formula & symmetry & system & theory & result & measured \\
\hline
CaMg3SiN4 & I41/a, tetragonal & C-on-N substitution, site (0.05, 0.43, 0.7), multiplicity 16, Wyckoff letter f & r2SCAN with HSE06 band edges & spectral width of the emission at T = 300 K (e⁻ capture, initial q = 0) 0.57 eV & - \\
Zr5Sn3N & P63/mcm & (10-11) surface, ending in half a plane of ZrSn over ZrSn and ZrSn & r2SCAN & work function φ 3.8 eV & - \\
rhodium monotelluride & R-3m, rhombohedral & - & r2SCAN+D4 & crystal density 8.77 g/cm3; density of states at the Fermi level 0.617 per eV per atom & - \\
SrB5O7F3 & Cmc21, orthorhombic & - & r2SCAN & refractive index for light polarized along the a axis 1.560; n (E ∥ b) 1.462; refractive index for light polarized along the c axis 1.540 & - \\
NbNi2Ir & Pmmn, orthorhombic & - & r2SCAN & electric field gradient (EFG) Vzz at niobium nuclei 1.55 ×10²¹ V/m²; Nb-site field-gradient asymmetry parameter 0.95; abs(CQ) for Nb 12.0 MHz; highest Nb NQR frequency 1.85 MHz; electric field gradient (EFG) Vzz at nickel nuclei -0.37 ×10²¹ V/m²; Ni-site field-gradient asymmetry parameter 0.64 & - \\
Cu3PSe3S & Cm, monoclinic & (010) surface plane, CuPSeS termination above CuSe, from the bulk band edges & r2SCAN & surface ionisation energy 5.7 eV & - \\
CaLaNb2O6 & R32, rhombohedral & - & MS-PBEl & density of states within about 0.2 eV of the Fermi energy 0.465 states/eV per atom & - \\
BaNb8O14 & Pbam, orthorhombic & neutral O vacancy, Wyckoff site 4h, x = 0.23, y = 0.68, z = 0.5, oxygen-rich growth & r2SCAN & energy of formation 5.1 eV & - \\
MnPdRuO6 & C2/c, monoclinic & - & r2SCAN & TCW -477 K & - \\
Cu6ZrWS8 & F-43m, cubic & - & r2SCAN & band gap pressure coefficient 16.4 meV/GPa; calculated band gap volume deformation potential -0.70 eV; bulk modulus −V(∂P/∂V) 42.7 GPa & - \\
KAcSnS4 & P21/m, monoclinic & - & r2SCAN+rVV10 & me* (DOS) 0.93 m₀; conduction band effective density of states Nc at 300 K 2.2e+19 cm^-3; splitting between the lowest and second-lowest conduction bands 0.11 eV; effective hole mass 0.73 m₀; density of states effective mass of holes 1.8 m₀; effective density of states at the valence band edge at 300 K 6.1e+19 cm^-3 & - \\
yttrium monotelluride & P63/mmc, hexagonal & - & r2SCAN+rVV10 & average Bader volume of Y 17.3 Å3; average Bader volume of Te 40.8 Å3 & - \\
HfFe2Pd8 & C2/m, monoclinic & - & r2SCAN & electric field gradient (EFG) Vzz at hafnium nuclei -3.30 ×10²¹ V/m²; Hf-site field-gradient asymmetry parameter 0.65; abs(CQ) for Hf 269 MHz; highest Hf NQR frequency 55.0 MHz; electric field gradient (EFG) Vzz at iron nuclei 1.34 ×10²¹ V/m²; Fe-site field-gradient asymmetry parameter 0.13 & - \\
Sc4RuZnGa2 & R-3m, rhombohedral & - & PET-OMat-S (machine-learned potential) & enthalpy of formation -0.6 eV per atom & - \\
CdZnSSe & P63mc, hexagonal & with the lattice vectors of MgZnSSe & M05-2X & calculated band gap 4.8 eV & Cd0.5Zn0.5S0.5Se0.5 (wurtzite, P63mc): band gap 2.45 eV (film, 300 K, optical transmission) \\
Rb2KLaCl6 & P21/c, monoclinic & - & r2SCAN+rVV10 & abs(CQ) for K 0.881 MHz; highest K NQR frequency 0.475 MHz; electric field gradient (EFG) Vzz at lanthanum nuclei -1.46 ×10²¹ V/m²; La-site field-gradient asymmetry parameter 0.51; abs(CQ) for La 7.27 MHz; highest La NQR frequency 1.52 MHz & - \\